Calculated properties

zinc blende cadmium telluride | rev-vdW-DF2 | a: 6.556 angstrom [experiment: a = 6.477 Å]
Rb3Bi2PuS6 in #12 | r²SCAN+rVV10 | avg. Bader vol. (Rb): 27.6 Å³ | avg. Bader vol. (Bi): 22.4 Å³ | avg. Bader vol. (Pu): 21.1 Å³ | avg. Bader vol. (S): 32.0 Å³
Ti3AlN2 in P63/mmc | DFT (LDA) | density of states within about 0.4 eV of the Fermi energy: 0.468 states/eV per atom
BaSr8 in #139 | DFT (r2SCAN) | occupation n_5p per Ba atom: 6.0 | occupied Ba 5p band centre relative to EF: -14.77 eV
ordered MoSe0.5S1.5 in #187 | r²SCAN+SOC (remark: The undoped crystal's own electrons and holes change the coefficient by 10 μV/K or more up to 10¹⁹ per cm³ at 900 K, and the second set's often at heavier doping and lower temperature too. Those values hang on the gap, and on giving electrons and holes the same relaxation time. r2SCAN usually makes a gap too narrow) | intrinsic Seebeck coefficient at 900 K with DOS scattering: 65 μV/K
O'3-sodium nickel oxide | PBE0 | computed minimum direct band gap: 3.43 eV
MnGa2Te3S in P1 | r²SCAN+rVV10 | Néel temperature TN: 20 K | T_MFA: 30 K | paramagnetic Curie–Weiss temperature: -52 K | energy width of the spin-wave spectrum: 4.2 meV
chromium silicon telluride in #148, Ge_Si, substituted fraction x = 1/6 | r²SCAN+D3(BJ) | substitution energy E_sub: 0.13 eV
Co2FeSe4 in #8 | DFT (r2SCAN) | formation energy per atom: -0.28 eV atom⁻¹
CsReO2Cl4 in P21/c | DFT (r2SCAN) | effective mass of electrons: 27.00 m0
ordered Sc0.25Al0.75N in #8, CB electrons | r²SCAN+SOC | 600 K Seebeck coefficient when doped to 1e+18 carriers per cubic centimeter: -541 μV/K | 600 K Seebeck coefficient when doped to 1e+19 carriers per cubic centimeter: -353 μV/K | 600 K Seebeck coefficient when doped to 1e+20 carriers per cubic centimeter: -217 μV/K | 600 K Seebeck coefficient when doped to 1e+21 carriers per cubic centimeter: -126 μV/K
MgZn3Se3Te in #38, under biaxial strain of +1.5% in the (001) plane | DFT (r2SCAN) | first-shell Mg bond distance (max.): 2.610 angstrom | lattice strain perpendicular to the (001) planes: -1.831 %